Computed values

SrMnO3 (P63mc) by r2SCAN+U -> magnetic moment per atom 0.00 μB/atom
tetragonal Ag2AlTi (#99) by PET-OMAD-S (machine-learned potential) -> bulk modulus B 112 GPa
rhombohedral Li4Si2Zn (#166) by r2SCAN+rVV10 -> crystallographic density Dx 2.24 g/cm³, energy above the lowest-energy combination of other phases 19 meV atom⁻¹, cohesive energy per atom 2.81 eV atom⁻¹, Fermi-level density of states 0.10 per eV per atom
tetragonal CsN6Rb (#127) by r2SCAN -> bulk modulus B 19 GPa
monoclinic MoReSe4 (#8), 2D form, 2 monolayers by PBE+D3(BJ) -> cleavage energy 0.61 J/m²
hexagonal CaCu2Si (#194) by r2SCAN -> computed energy band gap 0.00 eV
hexagonal F3Mn (#175) by r2SCAN+U -> mean atomic volume 15.6 Å³ per atom; vs lab value: F3Mn (C2/c): volume 12.55 Å³/atom (diffraction)
cubic Ge5N8Sn (#216), -0.8% uniaxial deformation along [001] by PBE (remark: doubtful) -> reciprocal of the direction-averaged inverse hole effective mass 0.953 mₑ
tetragonal Mg2Pt3Sn3Zn (#119) by r2SCAN+rVV10, from the optical spectrum -> intraband plasma energy ħω_p 7.01 eV
PdCu3H (Pm-3m) by r2SCAN -> highest zone-centre vibrational wavenumber excluding the longitudinal-optical (LO) shift 533 cm^-1, frequency of the lowest-lying optical mode 137 cm^-1, vibrational frequency of hydrogen moving in phase with its own copies 528 cm^-1
tetragonal ScSe2Tl (#140) by PBEsol (remark: doubtful) -> mean high-frequency relative permittivity 9.965, static refractive index n(0) averaged over directions 3.157
hexagonal Ni4PbZn (#187) by PBE -> mean atomic volume 13.6 Å³ per atom